Calculated properties

We ran r²SCAN on orthorhombic AuPd4Te [Cmmm] and found that its absorption cross section per unit volume of a small sphere in water from 400 to 700 nm is 20 μm²/μm³ and its absorption cross section per unit volume of a small sphere in water from 700 to 1350 nm is 4.3 μm²/μm³.

We ran r²SCAN on triclinic VAlO4 [P-1] and found that its electron effective mass is 36.00 m₀.

We ran r²SCAN on the (150) surface of Si12C13P [I-4] and found that its surface energy is 3.3 J/m^2.

When Pd6Cu5Ga [Cmmm] is calculated with r²SCAN, the interband imaginary permittivity ε″ at 0.5 eV is 29, the interband imaginary permittivity ε″ at 0.75 eV is 22, the interband imaginary permittivity ε″ at 1 eV is 33, the interband imaginary permittivity ε″ at 1.25 eV is 33, the interband imaginary permittivity ε″ at 1.5 eV is 30 and the interband imaginary permittivity ε″ at 2 eV is 18.

We ran r²SCAN on a-La0.7Ti0.18Zr0.12O1.65 (remark: a learned potential made the glass) and found that its static dielectric constant is 24.7.

When LaPdAuSn [P-6m2] is calculated with r²SCAN, the bulk modulus B is 84 GPa.

When orthorhombic Nb2LiO5 [Cmcm] is calculated with r²SCAN, the reflectance at 450 nm is 7 %, the reflectance at 550 nm is 7 %, the reflectance at 633 nm is 49 % and the reflectance at 650 nm is 53 %.

We ran HSE on Rb2NaDyCl6 [Fm-3m] (remark: 4f levels left out) and found that its calculated Eg is 6.5 eV.

We ran r²SCAN on MnAuSb2 [Pm] and found that its magnetic moment per atom is 1.0 μB per atom.

When monoclinic AuSr6N [C2/m] is calculated with PET-MAD-S 1.6 (machine-learned potential), the volume per atom is 39 A^3/atom.

As measured, MnGe (P213) has a band gap of 0 eV (a metal, no gap). We ran r²SCAN+DMFT at 600 K with a fixed double counting, paramagnetic on hexagonal MnGe [P6/mmm] and found that its DMFT gap in the paramagnetic phase is 0.0 eV, its instantaneous on-site magnetic moment m_inst (DMFT) is 2.46 Bohr magnetons and its long-time local moment from DMFT is 1.67 Bohr magnetons.

We ran r²SCAN on tetragonal Zn4Ca3Ba [P4/mmm] and found that its plasma energy is 4.36 eV, its Fermi velocity vF (rms) is 5.30 ×10⁵ m/s, its resistivity–mean free path product (ρλ) is 14.7 ×10⁻¹⁶ Ω m², its ħω_p,min is 4.24 eV, its maximum plasma frequency is 4.43 eV and its ρ × λ (best axis) is 14.2 ×10⁻¹⁶ Ω m².

When rhombohedral SnGeTe2 [R3m] is calculated with r²SCAN+rVV10, the magnetic moment per atom is 0.0 μB per atom.

When the (101) surface of Sc2Fe3Si5 [P4/mnc] (ending in ScSi over Si) is calculated with r²SCAN, the Fe magnetic moment (topmost sites, within atomic spheres) is 1.74 Bohr magnetons.

We ran r²SCAN on monoclinic GaInAu2 [P21/m] and found that its stiffness coefficient c11 is 136 GPa, its stiffness coefficient c12 is 86.1 GPa, its stiffness coefficient c13 is 65.8 GPa, its stiffness coefficient c22 is 119 GPa, its stiffness coefficient c23 is 85.8 GPa and its stiffness coefficient c33 is 100 GPa.

We ran r²SCAN shifted to the HSE06 gap on monoclinic Cd3P2O8 [P21/c] and found that its E_onset (direct absorption, α = 1/μm) is 5.46 eV, its calculated absorption edge offset above Eg is 1.40 eV, its E_onset (direct absorption, α = 10/μm) is 6.27 eV, its absorption coefficient at 589 nm from direct transitions is 0.00 per μm and its η_max of an ideal 0.5 μm thick solar cell (direct transitions only) is 0.0 %.